First-principles data

According to DFT-HSE06, RbNa(BF4)2 (space group P-3) has a calculated direct band gap of 10.25 eV.

At the DFT-HSE06 level, KGaGeS4 (space group Ama2) shows a calculated direct band gap of 3.69 eV.

According to r2SCAN+rVV10, Ca7F12 (space group P-1) has a calculated direct band gap of 1.05 eV.

At the DFT-HSE06 level, rubidium disulfide (Rb2S2) (space group Immm) shows a calculated direct band gap of 2.97 eV.

At the r2SCAN+rVV10 level, Tl2HgGeTe4 (space group I-42m) shows a calculated direct band gap of 0.47 eV.

According to DFT-HSE06, LuUO4 (space group R-3m) has a calculated direct band gap of 2.83 eV.

At the r2SCANh level, lanthanum copper oxysulfide (LaCuOS) (space group P4/nmm) shows a calculated direct band gap of 2.72 eV, a ρ_calc of 6.15 g/cc and a decomposition energy (negative if stable) of -34 meV/atom. Measurements on it find a band gap of 3.1 eV (298 K) and a density of 6.14 g/cm³ (measured density).

At the DFT-HSE06 level, Li2CuAlP2 (space group I-42d) shows a calculated direct band gap of 1.54 eV.

At the DFT-HSE06 level, MgMnS2 (space group Pbcn) shows a calculated direct band gap of 3.43 eV.

At the DFT-HSE06 level, La3Mg2NbO9 (space group P-3m1) shows a calculated direct band gap of 4.46 eV.

At the DFT-HSE06 level, Cs4K2(O2)3 (space group Amm2) shows a calculated direct band gap of 3.78 eV.

At the r2SCAN+rVV10 level, BSeCl (space group Pnma) shows a calculated direct band gap of 2.38 eV.

According to DFT-HSE06, NiHfS2Br2 (space group R-3m) has a calculated direct band gap of 2.69 eV.

At the DFT (LDA) level, Li3P (space group P63/mmc) shows a calculated direct band gap of 2.00 eV.

According to DFT-PBE, sodium perrhenate (NaReO4) (space group P6422) has a calculated direct band gap of 4.59 eV.

According to DFT-HSE06, NaSbSe2 (space group Cc) has a calculated direct band gap of 1.31 eV. In the lab, NaSbSe2 (Fm-3m) shows a band gap of 1.3 eV (298 K, approximate).

According to DFT-HSE06, TlCdO2Cl (space group C2/m) has a calculated direct band gap of 1.40 eV, a ρ_calc of 6.94 g/cc and a decomposition energy (negative if stable) of 76 meV/atom.

At the DFT-HSE06 level, Rb2NaScAs2O6 (space group P-3m1) shows a calculated direct band gap of 4.68 eV.

According to r2SCAN+U, Sr2CrOsO6 (space group R-3) has a calculated direct band gap of 1.77 eV.

According to DFT-HSE06, Pb2SnBr6 (space group C2/m) has a calculated direct band gap of 2.78 eV.

According to DFT-HSE06, TaReO6 (space group C2/m) has a calculated direct band gap of 2.94 eV.

At the DFT-PBE level, bismuth triiodide (BiI3) (space group P42/m) shows a calculated direct band gap of 0.50 eV. Measurements on BiI3 (R-3) find a smallest direct gap of 1.96 eV (single crystal, spectroscopic ellipsometry).

At the DFT-r2SCAN level, RbV2HS2 (space group P4/mmm) shows a calculated direct band gap of 0.84 eV.

According to DFT-HSE06, Hg5O3Br (space group P-1) has a calculated direct band gap of 1.92 eV.

At the DFT-HSE06 level, rock-salt copper(I) iodide shows a calculated direct band gap of 3.11 eV. Experiment gives CuI (F-43m) a band gap of 2.9 eV (298 K, direct).

According to DFT-r2SCAN, SrCrO2 (space group P4/mmm) has a calculated direct band gap of 1.14 eV.

According to DFT-HSE06, Sn2(SO4)F2 (space group C2/c) has a calculated direct band gap of 4.85 eV.

At the DFT-r2SCAN level, NaCdSb3O6 (space group P3) shows a calculated direct band gap of 2.05 eV.

According to DFT-r2SCAN, Li4MgCrN4 (space group I-42m) (spin-unpolarized) has a calculated direct band gap of 1.50 eV.

According to r2SCAN+rVV10, Cu3PSeS3 (space group Pmn21) has a calculated direct band gap of 1.17 eV.

At the r2SCAN+U+rVV10 level, Fe3OCl6 (space group P-1) shows a calculated direct band gap of 1.61 eV.

At the DFT-HSE06 level, SrZnF4 (space group I41/a) shows a calculated direct band gap of 7.69 eV.